DFT results

hexagonal Al12Co4Y3 (No. 194)
functional: r²SCAN
interband ε2 at 0.5 eV: 26
interband ε2 at 0.75 eV: 25
interband ε2 at 1 eV: 27
interband ε2 at 1.25 eV: 30
interband ε2 at 1.5 eV: 27
interband ε2 at 2 eV: 25

VRh deposited on ZnTe(001)
functional: r²SCAN with HSE06 band edges
remark: this method failed its lab check
n-type Schottky barrier height: 1.46 eV
p-type Schottky barrier height: 0.50 eV

rhombohedral Fe5SnP6O24 (No. 146)
functional: r²SCAN+U
C11: 244 GPa
C12: 130 GPa
C13: 97.7 GPa
C33: 202 GPa
C44: 33.7 GPa
C14: 1.0 GPa

KZnSO4F (C2/c)
functional: PBEsol
remark: without LO-TO splitting
highest Γ-point phonon frequency: 1116 cm⁻¹

orthorhombic AgYBaSe3 (No. 63), point defect Vac_Ba
functional: HSE06
remark: further charges may be stable
(−/2−) thermodynamic transition level above the valence band edge: 0.12 eV
(−/2−) thermodynamic transition level below the conduction band edge: 1.95 eV

hexagonal InZnYb (No. 194)
functional: r²SCAN
mean Bader basin volume V_Bader of Yb: 17.7 Å3
mean Bader basin volume V_Bader of Zn: 21.6 Å3
mean Bader basin volume V_Bader of In: 28.7 Å3

GeIrSe (P21)
functional: HSE06
calculated direct band gap: 1.52 eV
calculated band gap including spin-orbit coupling: 1.26 eV

orthorhombic Sc2CaS4 (No. 62), temperature: 300 K
functional: r²SCAN
frequency at which the normalised accumulated lattice thermal conductivity for 100 nm crystallites reaches 50%: 92 cm⁻¹
frequency at which the normalised accumulated lattice thermal conductivity for 100 nm crystallites reaches 90%: 232 cm⁻¹

SrMg3Pd2 (P6/mmm)
functional: r²SCAN
magnetization: 0.036 T
spin polarisation P(EF): 4 %

monoclinic barium bismuthate (No. 12)
functional: HSE06 + spin-orbit coupling
thermopower of the undoped material at 600 K assuming DOS-proportional scattering: -473 μV/K
thermopower of the undoped material at 900 K assuming DOS-proportional scattering: -319 μV/K

trigonal molybdenum ditelluride (MoTe2) (No. 164)
functional: vdW-DF-cx
average volume per atom: 24.6 Å^3/atom
experiment: MoTe2 (P63/mmc): volume = 24.96 Å³/atom (diffraction)

tetragonal Ga7RhSr2 (No. 115)
functional: r²SCAN
hyperbolic bandwidth: 0.00 eV
interband ε2 averaged over 800–2500 nm: 28

hexagonal zinc telluride (No. 186), point defect Te_Zn
functional: r²SCAN+rVV10 with HSE06 band edges
zero-phonon line (ZPL) for hole capture at q = -1: 1.45 eV
Franck–Condon shift for hole capture at charge -1: 0.71 eV
⟨ħω⟩ (h⁺ capture, initial q = -1): 9 meV
lower bound on the electron–phonon coupling strength (Huang–Rhys S) for hole capture at defect charge -1: 76.2
crossing-point barrier for nonradiative multiphonon hole capture by the center in charge state -1: 0.20 eV
photoluminescence peak energy for radiative recombination of a valence-band hole with the defect in charge state -1: 0.75 eV

orthorhombic ScLaSe3 (No. 62), temperature: 600 K
functional: r²SCAN+rVV10
phonon thermal conductivity in the a direction inside one 100 nm grain: 0.69 W/m-K
intragrain lattice thermal conductivity along b for a grain size of 100 nm: 1.2 W/m-K
c-axis lattice thermal conductivity of a single 100 nm grain: 0.68 W/m-K

La2PdAl6Si4 (R-3m)
functional: r²SCAN
remark: metallic, and in good metals electrons carry most of the heat
bulk modulus divided by modulus of rigidity: 1.82
speed of sound (longitudinal): 6.03 km s⁻¹
vt: 3.40 km s⁻¹
mean sound velocity vm: 3.78 km s⁻¹
θ_Debye: 410 K
minimum lattice contribution to the thermal conductivity: 0.95 W/m-K

SrMoO4(101) (I41/a) on Li2O(111) (Fm-3m)
functional: r²SCAN+rVV10 with HSE06 band edges
VBM of SrMoO4 relative to Li2O: -1.55 eV
CBM of SrMoO4 relative to Li2O: -3.04 eV

monoclinic HoO2H2Cl (No. 11)
functional: r²SCAN+rVV10
G: 32.2 GPa
elastic modulus (E): 82.2 GPa
transverse contraction ratio: 0.28
ρ: 5.67 g cm⁻³
bulk modulus (K): 53.5 GPa
universal elastic anisotropy index: 3.7

InGaTe (P3m1), +1% uniaxial strain along [0001]
functional: PBEsol
lowest q = 0 optical phonon frequency ν_opt (minus sign if imaginary): 73.79 cm⁻¹

cubic SnZrBa2O6 (No. 225)
functional: r²SCAN
number of electrons in occupied 5p states per Ba atom: 5.9
normalized first moment of the occupied Ba 5p projected density of states about the VBM: -10.44 eV
number of electrons in occupied 4d states per Zr atom: 1.9
normalized first moment of the occupied Zr 4d projected density of states about the VBM: -2.71 eV
number of electrons in occupied 5s states per Sn atom: 0.6
normalized first moment of the occupied Sn 5s projected density of states about the VBM: -6.15 eV

EuAlF5 (Immm)
functional: r²SCAN shifted to the HSE06 gap
index of refraction for a-polarized light (589 nm): 1.47
refractive index along the b axis at 589 nm: 1.43
refractive index along the c axis at 589 nm: 1.43

PbTe(100) (Fm-3m) with a Mo(100) (Im-3m) overlayer
functional: r²SCAN+rVV10
remark: this method failed a lab check: work of separation
interface separation energy: 2.83 J/m2

monoclinic Bi5Ba4As2 (No. 10)
functional: r²SCAN+rVV10
Fermi-level density of states g(EF) in the presence of SOC: 0.30 per eV per atom

triclinic antimony thiophosphate (SbPS4) (No. 2)
functional: r²SCAN+rVV10
formation enthalpy: -0.32 eV atom⁻¹

orthorhombic manganese metastannate (MnSnO3) (No. 62)
functional: r²SCAN+U
mean Bader basin volume V_Bader of Mn: 10.3 Å3
mean Bader basin volume V_Bader of Sn: 9.7 Å3
mean Bader basin volume V_Bader of O: 12.5 Å3